Simulation summary

C11H17NO3 in P1 / r²SCAN+D3(BJ) / calculated smallest direct gap 4.770 eV
MgAg4Sb2 in R-3m / r2SCAN / mean interband ε2 from 800 to 2500 nm 13
Zr (0001) on a BeTe (110) substrate / r²SCAN+rVV10 with HSE06 band edges (remark: this method failed a lab check: a barrier's change between two metals on one substrate) / electron barrier 0.97 eV / hole barrier 1.42 eV
Cr2MgSe4 in No. 227 / HSE06 / calculated least direct gap 2.11 eV / calculated band gap with spin-orbit coupling 1.42 eV
CeCuGe in No. 194, +0.8% equibiaxial strain in (0001) / PET-OMat-S (machine-learned potential) / volume 20.7 Å³ per atom [measured: unstrained CeCuGe (P63/mmc): volume 21.28 Å³/atom (diffraction)]
Ba4S5Sn in No. 79 / r²SCAN+rVV10 / energy above hull 41 meV/atom / cohesive energy 4.82 eV/atom / density 4.39 g/cm³ / formation energy with spin-orbit coupling -2.039 eV/atom
InLa3O6 in No. 36 / r2SCAN / electron mass (along c) 0.55 m_e / electron mass (along b) 0.61 m_e / electron mass (along a) 0.63 m_e
solid hydrogen peroxide (HO) / LDA (remark: without LO-TO splitting) / top optical phonon 2745 cm⁻¹
Sr4Pt2Ag in R-3m / r2SCAN / interband ε2 (0.5 eV) 40 / interband ε2 (0.75 eV) 34 / interband ε2 (1 eV) 28 / interband ε2 (1.25 eV) 21 / interband ε2 (1.5 eV) 14 / interband ε2 (2 eV) 15
Ru3Ta2 in No. 62 / the RPA on formation and cohesion (on r²SCAN's orbitals) / formation energy by the RPA -0.39 eV per atom / cohesive energy by the RPA 7.57 eV per atom
Nb2IrPd in P4/mmm / r2SCAN / volume 15.9 Å³ per atom
HgMg5Si(100) in No. 123 / r2SCAN / work function 3.34 eV
Bi2Po5 in R-3m / r²SCAN+D4 / density 9.57 g/cm³ / energy above competing phases 79 meV/atom / states at Fermi level 0.57 per eV per atom
Ba2CrH6 in No. 225 / r2SCAN / field gradient Vzz (Ba) 0.00 ×10²¹ V/m² / field gradient Vzz (Cr) 0.00 ×10²¹ V/m² / field gradient Vzz (H) 0.45 ×10²¹ V/m² / field gradient's asymmetry (H) 0.00 / quadrupole coupling size (H) 0.031 MHz / highest NQR line (H) 0.023 MHz
Sc10TaNb9O40 in P2 / r2SCAN / density 5.01 g/cm³ / energy above competing phases 0 meV/atom / cohesive energy 7.03 eV/atom
RuSc6Zn5 in No. 65 / r2SCAN / reflectance (450 nm) 48 % / reflectance (550 nm) 49 % / reflectance (633 nm) 48 % / reflectance (650 nm) 48 %